DFT results

Q: What does HSE06+SOC give for Al<sub>2</sub>AsP (P-4m2, No. 115)?
A: The Seebeck tensor component S<sub>aa</sub> at 900 K without doping is -231 μV K⁻¹ and the Seebeck coefficient along c at zero doping and T = 900 K is -494 μV K⁻¹.

Q: What does r2SCAN meta-GGA give for Y<sub>6</sub>C<sub>2</sub>O<sub>2</sub>N (C2/m, No. 12)?
A: The magnetization M is 0.00 μ_B/atom.

Q: What does r2SCAN meta-GGA give for MgFeGe<sub>4</sub> (I4/mcm, No. 140)?
A: The bulk modulus is 62 GPa.

Q: What does r2SCAN meta-GGA give for KNaTeF<sub>6</sub> (P312, No. 149)?
A: The average K Bader charge is 0.92 e, the average Na Bader charge is 0.91 e, the average Te Bader charge is 2.74 e and the average F Bader charge is -0.76 e.

Experimentally, Na2WO4 (Fd-3m) has a volume of 13.59 Å³/atom (298 K, diffraction).
Q: What does PBE+D3 give for spinel Na<sub>2</sub>WO<sub>4</sub>?
A: The V/N is 13.6 Å³ per atom.

Task: estimate the r2SCAN meta-GGA result for Rh5Zn (C2/m).
Answer: C11 422 GPa, C12 174 GPa, C13 153 GPa, C22 427 GPa, C23 149 GPa and C33 447 GPa

Q: What does r2SCAN meta-GGA give for TiFe<sub>4</sub>Al<sub>8</sub> (I4/mmm, No. 139) (remark: metallic, and in good metals electrons carry most of the heat)?
A: The B/G ratio is 1.39, the longitudinal wave velocity is 7.40 km/s, the S-wave velocity V<sub>S</sub> is 4.49 km/s, the Debye velocity is 4.96 km/s, the Debye temperature θ<sub>D</sub> is 615 K and the minimal lattice thermal conductivity (k<sub>min</sub>) is 1.6 W m-1 K-1.

Task: estimate the r2SCAN meta-GGA result for Sr<sub>2</sub>CaBN<sub>3</sub> (P4/mmm, No. 123).
Answer: rms atomic displacement of strontium per Cartesian direction at 0 K 0.040 Å, rms atomic displacement of calcium per Cartesian direction at 0 K 0.056 Å, rms atomic displacement of boron per Cartesian direction at 0 K 0.064 Å and rms atomic displacement of nitrogen per Cartesian direction at 0 K 0.069 Å

Task: estimate the r2SCAN meta-GGA result for SrCaGaAl (Amm2, No. 38).
Answer: bare plasma frequency ω<sub>pl</sub> 3.25 eV, rms Fermi velocity ⟨v_F²⟩^(1/2) 4.48 ×10⁵ m/s, interconnect figure of merit ρλ 22.0 ×10⁻¹⁶ Ω m², minimum plasma frequency 2.62 eV, ω<sub>p</sub>,max 3.64 eV and resistivity–mean free path product along the best axis 17.2 ×10⁻¹⁶ Ω m²

Task: estimate the MVS result for I3BrCl4 (Pm) (remark: doubtful).
Answer: effective mass of electrons 2.93 m_e

Task: estimate the DFT (PBEsol) result for BaIn<sub>2</sub>H<sub>2</sub> (P-3m1, No. 164).
Answer: ΔH<sub>f</sub> -0.41 eV/atom

Task: estimate the r2SCAN+rVV10 result for C13H8F2O (C2/c).
Answer: electron effective mass m<sub>n</sub>* (density of states) 6.7 m_e, electron effective density of states (Nc) at 300 K 4.3e+20 cm^-3, energy separation to the next conduction band 0.18 eV, effective mass (holes) 37 m_e, hole DOS effective mass 12 m_e and effective valence band density of states (300 K) 1e+21 cm^-3